DFT results

1. Li$_3$Pt$_2$Bi$_2$ [R3m]: r²SCAN+rVV10 width of the spectral range with hyperbolic behavior 0.00 eV, CIELAB chroma 38, L* value 76, a* (+ red, − green) 13, CIE b* 36, minimum plasma frequency over polarization directions 5.35 eV
2. wurtzite InN [P63mc]: PET-OMAD-S (machine-learned potential) Voigt–Reuss–Hill shear modulus 49.96 GPa, E$_{VRH}$ 132.8 GPa, elastic stiffness c11 201.0 GPa, elastic stiffness c12 102.2 GPa, elastic stiffness c13 86.28 GPa, elastic stiffness c33 215.1 GPa; vs measured: C12 = 104 GPa (wurtzite, 300 K); InN (P63mc): C11 = 225 GPa (film, grazing-incidence inelastic x-ray scattering), C13 = 108 GPa (film, grazing-incidence inelastic x-ray scattering), C33 = 265 GPa (film, grazing-incidence inelastic x-ray scattering)
3. SrVO2N [P4mm]: r²SCAN energy relative to the most stable decomposition products 63 meV/atom
4. In2AlAs3 [P-3m1]: PET-OMAD-S (machine-learned potential) min. optical phonon freq. at Γ (imag. as negative) 62.66 cm^-1
5. Eu2PaO4Cl [P4/mmm]: r²SCAN density ρ 7.78 g cm⁻³, energy relative to the most stable decomposition products 8 meV/atom, cohesive energy E$_c$ 6.39 eV per atom, N(E$_F$) 0.15 per eV per atom
6. Ti2CN [P-6m2]: r²SCAN V/N 12 Å³/atom
7. D022 titanium trialuminide [I4/mmm], at 6 GPa: GGA-PBEsol min. optical phonon freq. at Γ (imag. as negative) 218.8 cm^-1, phonon-limited basal-plane resistivity at 300 K 8.381 μΩ cm, e-ph resistivity at 300 K (I ∥ c) 8.982 μΩ cm, λ$_e$-ph 0.148, electronic mean free path at T = 300 K 17.38 nm; vs measured: TiAl3 (I4/mmm): resistivity = 20 μΩ cm (film, approximate value)
8. NiMn(PO$_4$)F [C2/c]: PBE+U E(lowest non-altermagnetic order) − E(lowest altermagnetic order) 6.7 meV per magnetic atom, average altermagnetic (AM) splitting of opposite-spin bands 0.028 eV, maximal altermagnetic spin-splitting energy 0.17 eV
9. Mg$_5$HgS$_3$Te$_3$ [P3m1]: PET-MAD-S 1.6 (machine-learned potential) min. optical phonon freq. at Γ (imag. as negative) 22.27 cm^-1
10. Rb3Na2Gd5O10 [P-1]: HSE06 calculated electronic band gap 4.8 eV
11. B2 AuZn [Pm$\bar{3}$m], under uniaxial strain of +1% in the [111] direction: GGA-PBE min. optical phonon freq. at Γ (imag. as negative) 145.8 cm^-1
12. CdCl2-type CdBr2 [R-3m], sheet, 1 layer: PBE+D3 cleaving energy 0.2 J/m^2